At the HSE06 hybrid DFT level, W3O8 (Pbam) shows a calculated electronic band gap of 0.0 eV.
At the HSE06 hybrid DFT level, fluorite-type SrCl2 (Fm-3m) (+2.4% biaxial strain in the (111) plane) shows a calculated electronic band gap of 6.4 eV. Experiment gives unstrained SrCl2 (Fm-3m) a band gap of 7.5 eV.
According to HISS, Co1 Ni2 Pd1 (R3m) (+2.4% biaxial strain parallel to (0001)) has a calculated electronic band gap of 0.0 eV.
According to r2SCAN meta-GGA, Ba1 La1 Ni2 P2 (P-3m1) (keeping the BaLaNi$_{2}$As$_{2}$ lattice) has a calculated electronic band gap of 0.0 eV.
According to r2SCAN+rVV10, corrected for spin-orbit coupling, Hg3 Se4 Tl2 (C2/c) has a calculated electronic band gap of 1.3 eV. Experimentally, it has an optical gap of 1.57 eV (at an unstated temperature).
At the r2SCAN+rVV10 level, C14H20O3S (C2) shows a calculated electronic band gap of 4.1 eV.
At the DFT-LDA level, F2 H8 N1 P1 (F-43m) shows a calculated electronic band gap of 6.3 eV.
At the TPSS level, C1 Si1 (P3m1) shows a calculated electronic band gap of 1.9 eV. When C1 Si1 (4H, P63mc) is measured, the band gap is 3.1 eV (298 K).
At the HSE06 hybrid DFT level, Ge1 Si1 (P6$_{3}$mc) shows a calculated electronic band gap of 1.1 eV. Experimentally, Si0.5Ge0.5 (alloy, amorphous) has an optical gap of 1.45 eV (film, hydrogenated a-Si,Ge:H, about 50 at.% Ge, glow discharge, Tauc plot).
At the HSE06 hybrid DFT level, Cs1 Hg1 In1 Se3 (C2/c) shows a calculated electronic band gap of 1.9 eV.
At the HSE06 hybrid DFT level, Ca2 Ge3 O8 (C2/m) shows a calculated electronic band gap of 5.1 eV.
At the HSE06 hybrid DFT level, Mg2ZnN2 (I4/mmm) (-1% uniaxial strain along [100]) shows a calculated electronic band gap of 1.2 eV.
According to HSE06 hybrid DFT, Sn2PtTe6 (P-3m1) (-1.2% biaxial strain in the (10-10) plane) has a calculated electronic band gap of 0.0 eV.
According to r2SCAN+rVV10, As1 Ba4 I2 Rh1 (P2/m) has a calculated electronic band gap of 1.1 eV.
At the HSE06 hybrid DFT level, Au2 Br1 Cl3 Cs6 (C2/m) shows a calculated electronic band gap of 3.7 eV.
According to HSE06 hybrid DFT, Ag2 Cu9 Ni3 Pt1 (Cm) has a calculated electronic band gap of 0.0 eV.
According to rev-vdW-DF2, Se8 Sn1 Ta2 V1 (P3m1) (uniaxial ε_[11-20] = -3%, ε$_{⊥}$ = 0) has a calculated electronic band gap of 0.0 eV.
At the r2SCAN+rVV10 level, AlB2-type TaB$_{2}$ shows a calculated electronic band gap of 0.0 eV. In the lab, TaB2 (P6/mmm) shows a band gap of 0 eV (metallic, no gap).
At the HSE06 hybrid DFT level, Li3CeCl7 (Cm) shows a calculated electronic band gap of 2.6 eV.
At the r2SCAN meta-GGA level, In1 Nb6 Te8 (P-3) shows a calculated electronic band gap of 0.0 eV.
At the r2SCAN meta-GGA level, Co1 La4 Mg3 (P4/mmm) shows a calculated electronic band gap of 0.0 eV.
According to HSE06 hybrid DFT, AgIn2AlO5 (P-6m2) has a calculated electronic band gap of 2.4 eV.
At the HSE06 hybrid DFT level, Hf3 O8 Sn1 (P2) shows a calculated electronic band gap of 5.5 eV.
According to HSE06 hybrid DFT, Ce1 Cs1 O7 Ta2 (P4/mmm) has a calculated electronic band gap of 2.8 eV.
According to DD-RSH-CAM, LiBiTe2 (R-3m) has a calculated electronic band gap of 1.5 eV.
According to HSE06+D3, B1 F7 S1 (I-42m) has a calculated electronic band gap of 7.9 eV.
According to r2SCAN-L, WTaMo4 (Cmmm) has a calculated electronic band gap of 0.0 eV.
According to HSE06 hybrid DFT, wolframite-type ScTaO$_{4}$ has a calculated electronic band gap of 5.8 eV.
According to HSE03, MgRu2CoC (P4/mmm) has a calculated electronic band gap of 0.0 eV.
At the HSE06 hybrid DFT level, AuPu(PO4)2 (C2/m) shows a calculated electronic band gap of 1.2 eV.
According to r2SCAN+D3(BJ), Te2 V5 (I4/mmm) (keeping the Ta$_{5}$Te$_{2}$ lattice) has a calculated electronic band gap of 0.0 eV.
At the CAM-B3LYP level, Ruddlesden-Popper Sr$_{2}$TiO$_{4}$ (I4/mmm) (at the r²SCAN equilibrium geometry) shows a calculated electronic band gap of 6.6 eV. Experiment gives it a band gap of 3.33 eV (Ruddlesden-Popper n=1 layered perovskite, tetragonal, powder, UV-Vis diffuse reflectance).